First-principles data

Task: estimate the DFT (r2SCAN) result for NaZn5 (space group P6/mmm).
Answer: interband ε2 (0.5 eV) 44, interband ε2 (0.75 eV) 48, interband ε2 (1 eV) 58, interband ε2 (1.25 eV) 54, interband ε2 (1.5 eV) 36 and interband ε2 (2 eV) 11

Q: What does MS2, Reuss's bound, as under hydrostatic pressure give for alpha-quartz-type gallium arsenate (space group P3_121)?
A: The bulk modulus is 35 GPa.

Q: What does DFT (r2SCAN) give for Nb6Ni7 (space group R-3m) (remark: metallic, and in good metals electrons carry most of the heat)?
A: The bulk over shear modulus is 2.06, the longitudinal sound speed is 6.21 km/s, the transverse sound speed is 3.37 km/s, the mean sound speed is 3.76 km/s, the Debye temperature is 468 K and the minimum lattice thermal conductivity is 1.3 W/(m K).

Task: estimate the DFT-PBEsol result for Ge substituting for Ti in AlB2-type TiB2 (space group P6/mmm) (1 in 8).
Answer: density of states within about 0.4 eV of the Fermi level 0.230 states/eV per atom

Q: What does DD-PBE0 give for stannite copper zinc germanium sulfide?
A: The theoretical widest gap near the Fermi level is 1.357 eV and the theoretical gap between filled and empty levels is 1.357 eV.
Experimentally, it has a band gap of 2.25 eV (stannite, 300 K, direct).

Task: estimate the r2SCAN+rVV10 result for non-crystalline Si0.56Al0.3P0.14Ox (remark: a learned potential made the glass; this method failed its lab check; its conductivities tend to be low).
Answer: Allen-Feldman thermal conductivity at 300 K 0.899 W/(m K) and thermal diffusivity at 300 K 0.514 mm²/s

Task: estimate the DFT (r2SCAN) result for barium metatantalate (space group P-31m) (temperature: 300 K).
Answer: median free path (heat carriers) 13 nm, median speed (heat carriers) 2.3 km/s and median lifetime (heat carriers) 6.4 ps

Task: estimate the r2SCAN+U result for Li3Ni2SbO6 (space group C2/m) (temperature: 300 K).
Answer: median free path (heat carriers) 26 nm, median speed (heat carriers) 4.0 km/s and median lifetime (heat carriers) 5.1 ps

Q: What does r2SCAN+rVV10 shifted to the HSE06 gap give for C13H13BrN2O2 (space group P2_1)?
A: The refractive index at 589 nm (at 3° from c) is 1.61, the refractive index at 589 nm (along b) is 1.79 and the refractive index at 589 nm (nearly perpendicular to the bc plane) is 1.83.

Q: What does DFT (r2SCAN) give for GdP5 (space group P2_1/m)?
A: The mean on site force constant (Gd) is 123 N/m and the mean on site force constant (P) is 198 N/m.

Task: estimate the hybrid DFT (HSE06) result for PbCdSn2Te4 (space group P2/m) (-0.8% [001] uniaxial strain).
Answer: theoretical band gap 0.00 eV

Task: estimate the DFT (r2SCAN) result for MgTiPd2Bi2 (space group I-42d).
Answer: electron mass (in the ab plane) 0.82 m_e and electron mass (along c) 0.46 m_e

Task: estimate the hybrid DFT (HSE06) result for CuPtO2 (space group Pmna).
Answer: theoretical band gap 2.48 eV

Q: What does r2SCAN+D3(BJ) give for Sn2SiS3Se3 (space group P3m1)?
A: The hole mass (harmonic mean over directions) is 0.570 m_e.

Task: estimate the hybrid DFT (HSE06) result for Ba3Al2MoO9 (space group P-3m1) (pressure: 6 GPa).
Answer: volume 11.8 Å³ per atom

Q: What does SOGGA give for the (10-10) face of Y3AsS2 (space group P-3m1) (slab thickness = 6.8 Å)?
A: The work function is 3.39 eV.

Q: What does hybrid DFT (HSE06) give for Ag6Al (space group I4/mmm) (remark: doubtful: it includes the strain energy of another functional's geometry)?
A: The energy of formation is -0.02 eV per atom.

Task: estimate the r2SCAN+rVV10 result for C8H10O4 (space group P-1).
Answer: volume 8.5 Å³ per atom
When C8H10O4 (P-1) is measured, the volume is 9.17 Å³/atom (173 K, diffraction).

Q: What does RPA+ on HSE06's orbitals give for F migration by the interstitial mechanism in TiO2 (anatase, charge +1) (remark: At the highest saddle the closed shell isn't the lowest electronic state; In earlier runs, with structures that HSE06 relaxed itself, its barrier was 3.18 eV, so r2SCAN's may not suit this or the later methods; this method missed its lab check)?
A: The migration barrier (within the (0 0 1) plane) is 2.72 eV.

Task: estimate the r2SCAN, Reuss's bound at 300 K result for UB2 (space group P6/mmm).
Answer: Reuss bulk modulus at 300 K by r2SCAN 188.6 GPa
Experimentally, it has a bulk modulus of 216 GPa.

Q: What does r2SCAN+D3 give for barium manganese fluoride (space group Cmc2_1)?
A: The elastic constant C33 is 67.9 GPa, the elastic constant C44 is 20.8 GPa and the elastic constant C66 is 24.2 GPa.

Task: estimate the DFT (r2SCAN) result for Cs2Cu(CO3)2 (space group C2/m).
Answer: mean electron mass 2.80 electron masses

Task: estimate the DFT (r2SCAN) result for cesium tellurate (space group Pnma).
Answer: energy above hull 0.0 meV/atom, cohesive energy 3.67 eV/atom, density 4.54 g/cm³ and formation energy with spin-orbit coupling -1.522 eV/atom

Task: estimate the DFT-PBEsol result for CsLaSeTe (space group R3m).
Answer: elastic Debye temperature 175.0 K